| compound | space group | measured | functional | result |
|---|---|---|---|---|
| rock-salt ytterbium monoselenide | - | band gap = 1.35 eV (lower end of a quoted experimental range) | HSE06+D3 | calculated band gap E_g 0.93 eV |
| rhombohedral Hf₂Ca₂N₃ | R-3m | - | r²SCAN | magnetic moment per atom 0.00 Bohr magnetons per atom |